First-principles data

SrPtRuO6 (space group P312) / DFT (r2SCAN) / volume 14 Å³/atom
TiSrF₅ (space group C2/c) / r2SCAN+U / volume 13 Å³/atom
NbO₂F (space group Cmcm) / DFT (r2SCAN) / volume 17 Å³/atom
Co₄MgB₄ (space group P4₂/nmc) / DFT (r2SCAN) / volume 9 Å³/atom
La₀.₆₂₅Bi₀.₃₇₅VO₄ (space group I4₁/amd), statistically disordered mixed crystal / DFT (r2SCAN) / volume 15 Å³/atom
zircon VScO₄ / hybrid DFT (HSE06) / volume 12 Å³/atom; vs experiment: volume = 11.79 Å³/atom (296 K, diffraction)
Au₂TiHf (space group C2/m), +3.6% uniaxial strain parallel to [100] / DFT (r2SCAN) / volume 18 Å³/atom
Ga₅YLa₄ (space group P4/mmm) / r2SCAN+SOC / volume 26 Å³/atom
WSr₂O₅ (space group C2/c), under biaxial strain of +1.2% in the (001) plane / DFT (r2SCAN) / volume 15 Å³/atom
La3Fe (space group Pnma) / DFT (r2SCAN) / volume 31 Å³/atom
K2Cd2TeSe2 (space group C2/m) / r2SCAN+rVV10 / volume 33 Å³/atom
Ga₂AsPO₆ (space group R3m) / DFT (r2SCAN) / volume 12 Å³/atom
Hf₃Li₂Te₇ (space group R3) / r2SCAN+rVV10 / volume 29 Å³/atom
BiCdCs (space group P4/nmm) / DFT-PBEsol / volume 38 Å³/atom
AgInTe2 (space group P21) / DFT (r2SCAN) / volume 34 Å³/atom; vs experiment: AgInTe2 (I-42d): volume = 33.02 Å³/atom (diffraction)
GaPt₃Sc₄ (space group R3̄m) / DFT (r2SCAN) / volume 18 Å³/atom
PdNi₂Si₄ (space group R3̄m) / DFT (r2SCAN) / volume 14 Å³/atom
B1 NaBr / optB86b-vdW / volume 26 Å³/atom; vs experiment: volume = 26.64 Å³/atom (diffraction)
ScTlTe₂ (space group R3̄m) / r2SCAN+rVV10 / volume 31 Å³/atom
GaInO₃ (space group R3c), under biaxial strain of -0.75% in the (0001) plane / DFT-PBEsol / volume 11 Å³/atom; vs experiment: unstrained GaInO3 (P63/mmc): volume = 11.42 Å³/atom (diffraction)
SnMgNa₂Se₄ (space group I4̄), under 0.5 GPa / DFT-PBEsol / volume 28 Å³/atom
GaInZn₂Ag₄ (space group Cmmm) / r2SCAN+SOC / volume 17 Å³/atom
Na2HgSnSSe3 (space group Cm) / DFT (r2SCAN) / volume 30 Å³/atom
C38-type AlMnGe, under 5 GPa / DFT-PBEsol / volume 14 Å³/atom; vs experiment: AlMnGe (P4/nmm) at ambient pressure: volume = 15.15 Å³/atom (diffraction)